Calculations on CdBeTe2 (P-4m2) with r²SCAN yield a band gap E$_g$ neglecting spin-orbit coupling (r2SCAN) of 1.93 eV. Calculations on manganese thiogallate (I$\bar{4}$2m) with r²SCAN yield a bulk modulus K of 47 GPa. With DFT-LDA, we obtain for La$_4$AsP$_2$Se (P2/m) a theoretical VBM–CBM gap of 0.00 eV. With r2SCAN+rVV10, we obtain for PtCuAgS$_2$ (Pmm2) a decomposition energy (negative if stable) of 28 meV per atom. Calculations on IrAlBaO$_6$ (P312) with r²SCAN yield an E$_{hull}$ of 80 meV per atom, a crystal binding energy relative to isolated atoms of 5.26 eV atom⁻¹, a ρ of 5.85 g/cm^3 and a formation energy with SOC of -1.956 eV atom⁻¹. With vdW-DF3-opt1, we obtain for substitutional Cu on the S site (site 1 of 3) in hafnium trisulfide (P2$_1$/m) (1 out of 24) (remark: doubtful: it includes the strain energy of another functional's geometry) an energy of substitution of 1.04 eV. With r2SCAN+rVV10, we obtain for Rb$_3$HClF (P2$_1$/m) an E$_{hull}$ of 28 meV per atom, a crystal binding energy relative to isolated atoms of 2.97 eV atom⁻¹ and a ρ of 3.08 g/cm^3. Calculations on MgZrN2 (Pnma) with r²SCAN yield an α$_e$ of 1.15, an electron-polaron binding energy E$_b$ of 92 meV, a m*$_{pol}$ (electron) of 0.77 m_e, a hole Fröhlich coupling constant of 1.09, a hole-polaron binding energy E$_b$ of 88 meV and a hole polaron effective mass of 0.64 m_e. With r2SCAN+rVV10, we obtain for C16H12O (P-1) an effective mass of holes at 9° to the a-axis of 3.4 m_e, a hole effective mass m$_h$* at 7° from the (001) normal of 4.0 m_e and a m$_h$* (7° from b*) of 7.0 m_e. Calculations on InAuNi$_2$ (P4/mmm) with GGA-PBEsol yield a lowest Γ-point phonon frequency excluding acoustic modes (imaginary reported as negative) of 102.0 cm^-1. Calculations on hole transport in Ba$_2$SiP$_2$ (P2$_1$/c) with r2SCAN with spin–orbit coupling (remark: The undoped crystal's own electrons and holes change the coefficient by 10 μV/K or more up to 10¹⁸ per cm³ at 600 K and up to 10¹⁹ at 900 K, and the second set's often at heavier doping and lower temperature too. Those values, of which some even have their sign reversed, hang on the gap, and on giving electrons and holes the same relaxation time. r2SCAN usually makes a gap too narrow. HSE06 gives these bands a gap of 0.80 eV) yield a maximum S²σ/τ at 300 K for abs(S) ≥ 100 μV/K of 3.4 ×10¹⁰ W/(m K² s). Calculations on Mg$_2$Y$_6$C (C2/m) with r²SCAN yield a DOS at E$_F$ of 0.43 per eV per atom. Calculations on BaIrF6 (R-3m) with GGA-PBEsol yield a volume of 14.5 Å³/atom. In experiments on BaIrF6 (R-3), the volume is 14.38 Å³/atom (293 K, diffraction). With rMS-RPBEl, we obtain for Au$_3$Ta (Pmmn) an average DOS within approximately ±0.2 eV of the Fermi level of 0.326 states/eV per atom. With r2SCAN+rVV10, we obtain for Pm-3m TaIr3(100) on Pm-3m SrTiO3(100) (remark: this method failed a lab check: work of separation) a work of separation (WoS) of 3.54 J m-2. Calculations on WNb$_3$Ta$_2$ (Cm) with optPBE-vdW yield a volume of 17.9 Å³/atom. With r2SCAN with spin–orbit coupling, we obtain for C$_9$H$_{10}$ (P2$_1$/c) an electronic band gap at the r2SCAN+SOC level of 3.31 eV. Calculations on K2TbPuTe4 (P2/m) with r2SCAN+rVV10 yield a formation energy per atom of -1.56 eV atom⁻¹. With r²SCAN, we obtain for CuNi$_2$Mn (P4/mmm) a theoretical VBM–CBM gap of 0.00 eV. With r²SCAN, we obtain for the Sn–vacancy pair in cubic diamond (carbon) a binding energy of the complex (Sn$_\text{C}^{×}$ + v$_\text{C}^{••}$ -> (Sn$_\text{C}$-v$_\text{C}$)$^{••}$, isolated defects minus complex) of 9.55 eV, a binding energy of the complex (Sn$_\text{C}^{×}$ + v$_\text{C}^{•}$ -> (Sn$_\text{C}$-v$_\text{C}$)$^{•}$, isolated defects minus complex) of 9.67 eV, a binding energy of the complex (Sn$_\text{C}^{×}$ + v$_\text{C}^{×}$ -> (Sn$_\text{C}$-v$_\text{C}$)$^{×}$, isolated defects minus complex) of 9.62 eV, a binding energy of the complex (Sn$_\text{C}^{×}$ + v$_\text{C}$′ -> (Sn$_\text{C}$-v$_\text{C}$)′, isolated defects minus complex) of 9.54 eV and a binding energy of the complex (Sn$_\text{C}^{×}$ + v$_\text{C}$′′ -> (Sn$_\text{C}$-v$_\text{C}$)′′, isolated defects minus complex) of 11.04 eV. Calculations on Fe2Co (I4/mmm) (at 4 GPa) with r²SCAN yield a volume of 11.3 Å³/atom. Calculations on Ti2FeNiIr2Ga2 (P-4m2) with r²SCAN yield a C11 of 328 GPa, a C12 of 91.3 GPa, a C13 of 174 GPa, a C33 of 259 GPa, a C44 of 112 GPa and a C66 of 11.3 GPa. With r2SCAN+U+rVV10, we obtain for VMg$_2$Cl$_6$ (C2/m) a hole eff. mass (b direction) of 7.4 m_e. With r2SCAN+rVV10, we obtain for VTeSe$_4$ (P$\bar{1}$) a C24 of 2.8 GPa, a C25 of -0.5 GPa, a C26 of 7.7 GPa, a C34 of 5.7 GPa, a C35 of 2.9 GPa and a C36 of -0.4 GPa.